r2SCAN meta-GGA predicts that W4MoCr5 (P4/mmm) has a cell volume per atom of 13.6 Å^3/atom.
r²SCAN with HSE06 band edges gives Hᵢ in CaInF₅ (C2/c, no. 15) an emission FWHM at 300 K for hole capture in charge state 0 of 0.95 eV.
r2SCAN meta-GGA predicts that CaPt₂Au₄ (I4/mmm, no. 139) has a Ca 3d partial density of states at the Fermi level per eV per Ca atom of 0.18, a Pt 5d partial density of states at the Fermi level per eV per Pt atom of 0.58 and an Au 5d partial density of states at the Fermi level per eV per Au atom of 0.11.
r2SCAN meta-GGA gives Sr2MgPt3Zn4 (P-4m2) an optical absorption per unit volume of a small spherical particle in water between 400 and 700 nm of 24 μm²/μm³ and an optical absorption per unit volume of a small spherical particle in water between 700 and 1350 nm of 5.3 μm²/μm³.
r2SCAN meta-GGA gives Hg3Zn3S4Se2 (P3m1) a lowest optical phonon frequency at Γ (imaginary shown as negative) of 18.61 cm-1, a lattice thermal conductivity at 300 K, averaged over x, y and z of 1.313 W/mK, a lattice thermal conductivity κ⊥ (normal to c) at 300 K of 1.672 W/mK and a directionally averaged lattice thermal conductivity at 300 K without isotope scattering of 1.337 W/mK.
r²SCAN+rVV10 gives TlPSeS₂ (Immm, no. 71) an E_above_hull of 7 meV/atom, a cohesive energy Ec of 3.31 eV/atom, a mass density of 4.99 g/cc and a formation energy E_f calculated with spin–orbit coupling (SOC) of -0.325 eV/atom.
HSE06 hybrid DFT predicts that Mgᵢ in zinc-blende indium(III) arsenide (F4̄3m, no. 216) (remark: further charges may be stable) has a transition level ε(2+/+) measured from the VBM of 0.41 eV, a transition level ε(2+/+) measured down from the CBM of 0.01 eV, a transition level ε(+/0) measured from the VBM of 0.43 eV and a transition level ε(+/0) measured down from the CBM of 0.00 eV.
r²SCAN+U gives NiTcO₂ (C2/m, no. 12) a ΔHf of -1.12 eV/atom.
r2SCAN meta-GGA predicts that CaYRh₄ (F4̄3m, no. 216) has an interband part of Im ε(ω) at a photon energy of 3 eV of 12 and an interband part of Im ε(ω) at a photon energy of 5 eV of 6.3.
r²SCAN+rVV10 gives C₆H₂₄Cl₆N₃Sb (P1̄, no. 2) a 2p orbital population per N atom (occupied states) of 3.9, a barycentre of the filled part of the N 2p band referenced to the valence band edge Ev of -7.61 eV, a 1s orbital population per H atom (occupied states) of 0.6, a barycentre of the filled part of the H 1s band referenced to the valence band edge Ev of -5.68 eV, a 5s orbital population per Sb atom (occupied states) of 1.9 and a barycentre of the filled part of the Sb 5s band referenced to the valence band edge Ev of -6.96 eV.
r2SCAN meta-GGA gives Mg₃Rh₂Cu₃ (Pmmm, no. 47) an ωp of 4.86 eV, a vF,rms of 6.99 ×10⁵ m/s, a resistivity–mean free path product (ρλ) of 15.7 ×10⁻¹⁶ Ω m², a minimum plasma frequency of 3.35 eV, a maximum plasma frequency of 5.80 eV and a ρλ product along the best axis of 11.8 ×10⁻¹⁶ Ω m².
r2SCAN meta-GGA gives Mn2RuAuSb2 (P-4m2) (+1% uniaxial strain along [110]) a D(E) averaged from about 0.2 eV below to about 0.2 eV above EF of 0.530 states/eV per atom, a degree of spin polarisation around EF of 17.91 %, a largest atomic spin magnetic moment of 4.060 μ_B, an energy difference ΔE with respect to the unstrained lattice of 0.366 meV/atom and a uniaxial stress (tension positive) of 0.602 GPa.
HSE12s predicts that the (110) surface of Ti3IrO (Cmcm) (5.7 Å film) (remark: doubtful: it includes the strain energy of another functional's geometry) has a surface energy γ of 2.08 J m-2.
r²SCAN+rVV10 gives InZr₄Te₈ (R3̄m, no. 166) an average partial charge on indium by Bader partitioning of 0.71 e, an average partial charge on zirconium by Bader partitioning of 1.72 e and an average partial charge on tellurium by Bader partitioning of -0.95 e.
DFT (PBEsol) gives Mn7Si (Fm-3m) (remark: doubtful) a cell volume per atom of 10.9 Å^3/atom.
r²SCAN + spin-orbit coupling predicts that free holes in FeSi-type osmium monosilicide (remark: The undoped crystal's own electrons and holes change the coefficient by 10 μV/K or more up to 10¹⁸ per cm³ at 300 K, up to 10²⁰ at 600 K and up to 10²⁰ at 900 K, and the second set's often at heavier doping and lower temperature too. Those values hang on the gap, and on giving electrons and holes the same relaxation time. HSE06 gives these bands a gap of 0.77 eV) has a Seebeck coefficient α for a doping density of 1e+18/cm³ at 900 K of 41 uV/K, a Seebeck coefficient α for a doping density of 1e+19/cm³ at 900 K of 51 uV/K, a Seebeck coefficient α for a doping density of 1e+20/cm³ at 900 K of 131 uV/K and a Seebeck coefficient α for a doping density of 1e+21/cm³ at 900 K of 146 uV/K.
r²SCAN+D3(BJ) predicts that Ba₆ZrO₈ (Fm3̄m, no. 225) has a total (electronic + ionic) dielectric constant of 22.7.
r2SCAN meta-GGA predicts that NbV₂C (Cmcm, no. 63) has a Drude plasma frequency in the a direction of 4.2 eV, a b-axis plasma energy of 3.9 eV and an ωp (E ∥ c) of 4.0 eV.
HSE06 hybrid DFT gives Ba₃V₄O₁₃ (C2/c, no. 15) a cell volume per atom of 17.1 Å^3/atom. When Ba3V4O13 (C2/c) is measured, the volume is 16.68 Å³/atom (diffraction).
r2SCAN meta-GGA gives EuO2 (C2/m) a b-axis hole mass mh,b of 6.0 m₀ and a m*h,a of 10 m₀.
r²SCAN+rVV10 predicts that P-4m2 InGaP2(112) [zincblende (110)] on I-42d CuInSe2(110), fit 2 (remark: not checked against measurements) has a valence band lineup (InGaP₂ measured from CuInSe₂) of -0.49 eV and a conduction band lineup (InGaP₂ measured from CuInSe₂) of 0.87 eV.
r2SCAN meta-GGA gives KU2N2Te2 (I4/mmm) a cell volume per atom of 23.7 Å^3/atom.
r2SCAN meta-GGA predicts that a (112̄0) slab of MgPt₂Zn₂Ga₂ (R3̄m, no. 166) (thickness t = 10.8 Å) has a D(E) averaged from about 0.2 eV below to about 0.2 eV above EF of 0.375 states/eV per atom.
r²SCAN+U gives Rb₄U₃Si₄O₁₇ (C2/m, no. 12) an avg. Bader vol. (Rb) of 27.8 Å3, an avg. Bader vol. (U) of 16.2 Å3, an avg. Bader vol. (Si) of 2.8 Å3 and an avg. Bader vol. (O) of 17.7 Å3.
r²SCAN+rVV10 with HSE06 band edges predicts that cubic KMgF₃(100)/hexagonal WS₂(0001) has a valence band lineup (KMgF₃ measured from WS₂) of -3.89 eV and a conduction band lineup (KMgF₃ measured from WS₂) of 4.41 eV.
r²SCAN shifted to the HSE06 gap predicts that KHg₃F₇ (C2/m, no. 12) has a photon energy at which the direct absorption coefficient reaches 1 μm⁻¹ of 3.70 eV, a theoretical absorption onset relative to the band gap of 0.77 eV, a photon energy at which the direct absorption coefficient reaches 10 μm⁻¹ of 4.82 eV, a direct-transition absorption coefficient α(589 nm) of 0.00 per μm and a maximum theoretical PV efficiency for a 0.5-micrometer-thick absorber (direct absorption only) of 1.2 %.
r²SCAN+rVV10 predicts that AsSb₃Se₃Te₃ (Pm, no. 6) (remark: doubtful: the gap is so narrow that the bands may be inverted) has a hole effective mass mh* harmonically averaged over directions of 0.241 m₀.
r2SCAN meta-GGA predicts that MgZn₂CdS₃Se (Cm, no. 8) has a ΔHf of -1.06 eV/atom.
PET-OMat-S+D3(BJ) (machine-learned potential) predicts that KAgBr₂ (P4/mmm, no. 123) (1/1 superlattice) has a bulk modulus B0 of 26 GPa.
r2SCAN meta-GGA predicts that V_Ga⁰ (next to 1 Ga, 2 S and 1 Te) in a sheet of ordered GaTe₀.₅S₀.₅ (calculated in a cell of 32 atoms) has a theoretical largest energy gap near the Fermi level of 1.653 eV and a theoretical occupied-unoccupied gap of 0.000 eV.
r²SCAN+rVV10 gives TaS₅ (P2₁/m, no. 11) an ωp of 2.67 eV, a vF,rms of 4.63 ×10⁵ m/s, a resistivity–mean free path product (ρλ) of 33.4 ×10⁻¹⁶ Ω m², a minimum plasma frequency of 0.81 eV, a maximum plasma frequency of 4.26 eV and a ρλ product along the best axis of 13.1 ×10⁻¹⁶ Ω m².
r2SCAN meta-GGA gives ScZr₅C₆ (C2/m, no. 12) an avg. Bader vol. (Sc) of 9.3 Å3, an avg. Bader vol. (Zr) of 11.5 Å3 and an avg. Bader vol. (C) of 14.9 Å3.